Computed values

hcp Mg (P63/mmc), +1% biaxial strain in the (0001) plane by EAM (force field) (remark: without LO-TO splitting) → highest Γ-point phonon frequency 255 cm-1 [experiment: unstrained Mg (hcp, P63/mmc): highest zone-centre phonon = 7.23 THz (290 K, Γ3+ mode, from force-constant fit to measured phonon data)]
RbN<sub>3</sub> (P4/mmm) by DFT (PBEsol) → volume 19.2 Å^3/atom
Rb<sub>2</sub>B<sub>2</sub>S<sub>3</sub>O<sub>13</sub> (C2) by r2SCAN meta-GGA → volume 13.8 Å^3/atom
VSe (P6<sub>3</sub>/mmc), in the unit cell of NiSe by SevenNet-l3i5 (machine-learned potential) → lowest q = 0 optical phonon frequency ν<sub>opt</sub> (minus sign if imaginary) 118.2 cm-1
ordered ScAs<sub>0.75</sub>P<sub>0.25</sub> (Pm-3m) by DFT (PBEsol) → shear sound speed (polycrystalline) 3.571 km s⁻¹, elastic Debye temperature θ<sub>D</sub> 438.9 K
β-TeO<sub>3</sub>, gap: HSE06, wavelength: 589, thickness: 500 by r²SCAN with independent particles and HSE06's gap, where absorption reaches 1 per μm (remark: 0.43 eV above the gap) → photon energy at which the absorption coefficient reaches 1 μm⁻¹ 3.37 eV
PbIBr (P3m1) by rev-vdW-DF2 → formation energy per atom -0.77 eV atom⁻¹
ordered In<sub>0.5</sub>Ga<sub>0.5</sub>Se (P6<sub>3</sub>mc), two-dimensional (2D) nanosheet, 3 monolayers by PET-OMat-S+D3(BJ) (machine-learned potential) → cleaving energy 0.31 J m-2
perovskite ErCrO<sub>3</sub> by DFT (PBE) → volume 10.9 Å^3/atom [experiment: volume = 10.83 Å³/atom (diffraction)]
CaMgAsI (P-3m1), temperature: 300, carriers: holes, doping: 19 by phonons at Γ and the response to a field (r²SCAN+rVV10) → static relative permittivity supplied to AMSET 8.7, effective energy of the polar optical phonons 31 meV
Cs3SiS3 (C2/m) by HSE06 hybrid DFT → calculated minimum vertical gap between the valence and conduction bands 3.66 eV
Hg<sub>2</sub>ZnTe<sub>3</sub> (P3m1) by DFT (PBEsol) → volume 32.3 Å^3/atom
high-temperature tetragonal NbO(PO<sub>4</sub>) by DFT (PBE) → formation energy per atom -2.46 eV atom⁻¹
O3-NaScO<sub>2</sub> (R-3m) by PET-OMAD-S (machine-learned potential) → isotropic shear modulus μ (Hill approximation) 72.60 GPa, VRH-averaged elastic modulus E 176.9 GPa, C<sub>11</sub> 268.2 GPa, C<sub>12</sub> 67.16 GPa, C<sub>13</sub> 33.89 GPa, C<sub>33</sub> 168.5 GPa
BiAsO<sub>3</sub> (Cc) by r²SCAN+rVV10 → formation energy per atom -1.35 eV atom⁻¹
TlAg<sub>5</sub>Se<sub>3</sub> (P4/nbm) by DFT (PBE) → net magnetization 0.00 μB/atom